Calculated properties

When In3AlP4 in P3m1, No. 156 is calculated with DFT-PBEsol, the entropy (298.15 K) is 238.24 J/(mol K).
When hexagonal titanium diboride (TiB2) is calculated with DFT-PBEsol, the softest optical mode frequency at q = 0 (negative if unstable) is 525.9 cm^-1, the direction-averaged CLTE at room temperature is 4.680 ppm/K, the in-plane (⊥ c) coefficient of linear thermal expansion at room temperature is 3.453 ppm/K, the linear thermal expansion coefficient parallel to the c axis at room temperature is 7.133 ppm/K, the Grüneisen parameter at room temperature is 1.286 and the C_p(300 K) is 43.74 J/(mol K). Measurements on it find a linear thermal expansion coefficient of 8.1 10⁻⁶/K (AlB2 type), a linear thermal expansion coefficient of 6.63 10⁻⁶/K (polycrystal, in the basal plane, 298 to 1023 K, high-temperature X-ray diffraction), a linear thermal expansion coefficient of 8.6 10⁻⁶/K (hexagonal, along c, 298 to 1273 K) and a heat capacity of 44.3 J/(mol K) (298 K).
When 2H-copper aluminum oxide (CuAlO2) is calculated with DFT-PBEsol, the entropy (298.15 K) is 66.24 J/(mol K). Measurements on CuAlO2 (R-3m) find a standard entropy of 67 J/(mol K) (298 K).
We ran DFT (LDA) on lithium hydride (LiH) in Fm-3m, No. 225 (remark: doubtful) and found that its direction-averaged CLTE at room temperature is 25.36 ppm/K, its Grüneisen parameter at room temperature is 1.071, its C_p(300 K) is 26.62 J/(mol K) and its entropy (298.15 K) is 17.242 J/(mol K). Experimentally, LiH (Fm-3m) has a linear thermal expansion coefficient of 36.5 10⁻⁶/K (300 K, quoted in Table 2), a heat capacity of 27.9 J/(mol K) (298.15 K) and a standard entropy of 20 J/(mol K) (298.15 K, evaluated compilation).